PBE0 predicts that HfOI2 (space group R3m, #160) has a calculated E_g of 2.52 eV.
HSEsol gives Pt3NiTe8 (space group R-3m, #166) a calculated E_g of 0.00 eV.
HSE06 predicts that ordered ZnTe0.5Se0.5 (space group P-4m2, #115) has a calculated E_g of 1.99 eV. Experimentally, ZnTe0.5Se0.5 (alloy, F-43m) has a band gap of 2.3 eV.
HSE06 gives Li4Pt3Si (space group R32, #155) a calculated E_g of 0.00 eV.
PBEsol gives NaLi2Lu3Rh3Sb3 (space group Imm2) a calculated E_g of 0.51 eV.
r2SCAN+rVV10 predicts that CrBS3 (space group R-3c, #167) has a calculated E_g of 0.61 eV.
HSE06 gives double perovskite Ba2ScSbO6 ((001) in-plane biaxial strain of +1.5%) a calculated E_g of 5.08 eV. Experiment gives unstrained Ba2ScSbO6 (Fm-3m) a band gap of 4.2 eV (powder, diffuse reflectance).
G0W0@PBE predicts that thallium lead triiodide (space group Cmcm, #63) (using the r2SCAN-rVV10 relaxed structure) has a calculated E_g of 3.13 eV. In the lab, TlPbI3 (Cmcm) shows a band gap of 2.25 eV (single crystal).